DFT results

Within PET-MAD, anharmonic (SCPH), at 300 K, on a structure that the potential relaxed and DFT didn't, Zr2ON2 (space group C2/m) (temperature: 300) is found to have a volume at 300 K by SCPH in a learned potential of 12.26 Å³ per atom and a vibrational entropy at 300 K by SCPH in a learned potential of 89.0 J/(mol K).

When LiSiBO4 (I-4) is measured, the volume is 9.29 Å³/atom (diffraction). Within PET-MAD, anharmonic (SCPH), at 300 K, on a structure that the potential relaxed and DFT didn't, LiSiBO4 (space group I-4, no. 82) (temperature: 300) is found to have a volume at 300 K by SCPH in a learned potential of 9.59 Å³ per atom and a vibrational entropy at 300 K by SCPH in a learned potential of 76.3 J/(mol K).

Experiment gives KCdF3 (Pnma) a volume of 16.13 Å³/atom (diffraction). Within PET-OMAD, anharmonic (SCPH), at 300 K (on a structure that the potential relaxed and DFT didn't), potassium cadmium trifluoride (KCdF3) (space group R-3c, no. 167) (temperature: 300) is found to have a volume at 300 K by SCPH in a learned potential of 16.66 Å³ per atom and a vibrational entropy at 300 K by SCPH in a learned potential of 171.5 J/(mol K).

Cu2Li2Na2Se3 (space group I-4m2, no. 119) (temperature: 300) was studied in PET-MAD, anharmonic (SCPH), at 300 K, on a structure that the potential relaxed and DFT didn't, where its volume at 300 K by SCPH in a learned potential equals 18.69 Å³ per atom and its vibrational entropy at 300 K by SCPH in a learned potential equals 309.6 J/(mol K).

Within PET-OMAD, anharmonic (SCPH), at 300 K (on a structure that the potential relaxed and DFT didn't), InTlLi2O4 (space group I-4m2, no. 119) (temperature: 300) is found to have a volume at 300 K by SCPH in a learned potential of 11.74 Å³ per atom and a vibrational entropy at 300 K by SCPH in a learned potential of 189.6 J/(mol K).

Experiment gives AlNaSiO4 (P32) a volume of 13.44 Å³/atom (300 K, diffraction). Experiment gives AlNaSiO4 (nepheline, P63) a standard entropy of 124.35 J/(mol K) (298 K, adjusted for consistency with phase equilibria). AlNaSiO4 (space group I-4, no. 82) (temperature: 300) was studied in PET-MAD, anharmonic (SCPH), at 300 K, on a structure that the potential relaxed and DFT didn't, where its volume at 300 K by SCPH in a learned potential equals 13.52 Å³ per atom and its vibrational entropy at 300 K by SCPH in a learned potential equals 116.2 J/(mol K).

Within PET-OMAD, anharmonic (SCPH), at 300 K (on a structure that the potential relaxed and DFT didn't), AgLiBr2 (space group P-4m2, no. 115) (temperature: 300) is found to have a volume at 300 K by SCPH in a learned potential of 27.01 Å³ per atom and a vibrational entropy at 300 K by SCPH in a learned potential of 178.0 J/(mol K).

PaMnF6 (space group Fm-3m, no. 225) (temperature: 300) was studied in PET-OMat, anharmonic (SCPH), at 300 K (on a structure that the potential relaxed and DFT didn't), where its volume at 300 K by SCPH in a learned potential equals 20.44 Å³ per atom and its vibrational entropy at 300 K by SCPH in a learned potential equals 252.0 J/(mol K).

Measurements on MgBaSi (P4/nmm) find a volume of 27.88 Å³/atom (diffraction). Within PET-OMAD, anharmonic (SCPH), at 300 K, on a structure that the potential relaxed and DFT didn't, MgBaSi (space group P4/nmm, no. 129) (temperature: 300) is found to have a volume at 300 K by SCPH in a learned potential of 27.78 Å³ per atom and a vibrational entropy at 300 K by SCPH in a learned potential of 104.7 J/(mol K).

CsBaP (space group P4/nmm) (temperature: 300) was studied in PET-OMAD, anharmonic (SCPH), at 300 K (on a structure that the potential relaxed and DFT didn't), where its volume at 300 K by SCPH in a learned potential equals 42.14 Å³ per atom and its vibrational entropy at 300 K by SCPH in a learned potential equals 152.7 J/(mol K).

SnBiBaTlTe5 (space group Cmc2_1, no. 36) (temperature: 300) was studied in PET-MAD, anharmonic (SCPH), at 300 K, on a structure that the potential relaxed and DFT didn't, where its volume at 300 K by SCPH in a learned potential equals 38.18 Å³ per atom and its vibrational entropy at 300 K by SCPH in a learned potential equals 474.3 J/(mol K).

AgCs2F3 (space group Immm, no. 71) (temperature: 300) was studied in PET-OMAD, anharmonic (SCPH), at 300 K (on a structure that the potential relaxed and DFT didn't), where its volume at 300 K by SCPH in a learned potential equals 23.41 Å³ per atom and its vibrational entropy at 300 K by SCPH in a learned potential equals 264.6 J/(mol K).